Calculated properties

We ran r2SCAN+U on VO [Pbcm] and found that its largest local moment is 1.98 μ_B and its magnetization is 0.00 T.

We ran r2SCAN+rVV10 on silver chromium diselenide [R3m, #160] and found that its largest local moment is 2.91 μ_B, its magnetization is 0.00 T and its E(lowest non-FM order) − E(FM) is -2 meV per magnetic atom. Experimentally, AgCrSe2 (R3m) has an ordered moment of 2.55 μB (for Cr, powder neutron diffraction) and a saturation moment per atom of 0.7 μB (hexagonal delafossite-type, polar R3m, single crystal, in a saturating field, pulsed-field magnetization).

We ran r2SCAN+D4 on Hf3 Po1 Te1 Ti1 [P4mm, #99] (remark: the magnetic order is undecided) and found that its largest local moment is 0.11 μ_B, its magnetization is 0.00 T, its unsigned degree of spin polarisation at EF is 6 % and its E(lowest non-FM order) − E(FM) is -1 meV per magnetic atom.

We ran revTPSS on NiAs-type chromium monoantimonide and found that its largest local moment is 2.72 μ_B, its magnetization is 0.00 T and its unsigned degree of spin polarisation at EF is 0.00 %. In the lab, it shows an ordered moment of 2.7 μB (for Cr, 298 K, neutron diffraction).

When B6 Co12 Gd1 [R3̄m, #166] is calculated with r2SCAN, the largest local moment is 7.14 μ_B, the magnetization is 0.16 T, the unsigned degree of spin polarisation at EF is 30 % and the E(lowest non-FM order) − E(FM) is -10 meV per magnetic atom. As measured, it has an ordered moment of 6.9 μB (for Gd, 4 K, neutron diffraction) and a saturation moment per atom of 0.0789 μB (SrNi12B6 type, 77 K).

When CrNi2Ir [P42/mmc] is calculated with r2SCAN, the largest local moment is 2.50 μ_B, the magnetization is 0.34 T, the unsigned degree of spin polarisation at EF is 64 % and the E(lowest non-FM order) − E(FM) is 62 meV per magnetic atom.

We ran r2SCAN on F15 Fe3 Mn2 [C2/c, #15] and found that its largest local moment is 3.94 μ_B, its magnetization is 0.00 T and its E(lowest non-FM order) − E(FM) is -110 meV per magnetic atom.

We ran r2SCAN on B1 Se3 Y4 [R3̄m, #166] (remark: the magnetic order is undecided) and found that its largest local moment is 0.29 μ_B, its magnetization is 0.00 T, its unsigned degree of spin polarisation at EF is 0.00 % and its E(lowest non-FM order) − E(FM) is -2 meV per magnetic atom.

We ran r2SCAN on Ga7 Pt8 Ru1 Sn8 [F4̄3m, #216] and found that its largest local moment is 0.93 μ_B, its magnetization is 0.02 T, its unsigned degree of spin polarisation at EF is 17 % and its E(lowest non-FM order) − E(FM) is 11 meV per magnetic atom.

We ran r2SCAN on rhombohedral Gd₂Co₇ and found that its largest local moment is 7.38 μ_B, its magnetization is 0.38 T, its unsigned degree of spin polarisation at EF is 68 % and its E(lowest non-FM order) − E(FM) is -81 meV per magnetic atom. Experimentally, Gd2Co7 (phase not stated) has a saturation moment per atom of 0.267 μB.

We ran r2SCAN on Co4 Sn5 [Pnma, #62] and found that its largest local moment is 1.28 μ_B, its magnetization is 0.00 T, its unsigned degree of spin polarisation at EF is 0.00 % and its E(lowest non-FM order) − E(FM) is -21 meV per magnetic atom.

When SrCo2GeO6 [I4mm] is calculated with r2SCAN+U, the largest local moment is 2.74 μ_B, the magnetization is 0.00 T and the E(lowest non-FM order) − E(FM) is -173 meV per magnetic atom.

We ran r2SCAN on As4 Co1 Ni3 [Pmma, #51] and found that its largest local moment is 0.37 μ_B, its magnetization is 0.00 T, its unsigned degree of spin polarisation at EF is 0.00 % and its E(lowest non-FM order) − E(FM) is -6 meV per magnetic atom.

We ran r2SCAN on Hf2 Ir1 Mo1 [Fm3̄m, #225] (remark: the magnetic order is undecided) and found that its largest local moment is 0.14 μ_B, its magnetization is 0.03 T, its unsigned degree of spin polarisation at EF is 30 % and its E(lowest non-FM order) − E(FM) is 2 meV per magnetic atom.

We ran r2SCAN+U on Mn1 Na1 Nb1 O3 [P3m1, #156] and found that its largest local moment is 3.84 μ_B, its magnetization is 0.00 T and its E(lowest non-FM order) − E(FM) is -234 meV per magnetic atom.

We ran r2SCAN+U on Mg1 Ni1 O2 [R3̄m, #166] and found that its largest local moment is 1.68 μ_B, its magnetization is 0.00 T and its E(lowest non-FM order) − E(FM) is -55 meV per magnetic atom.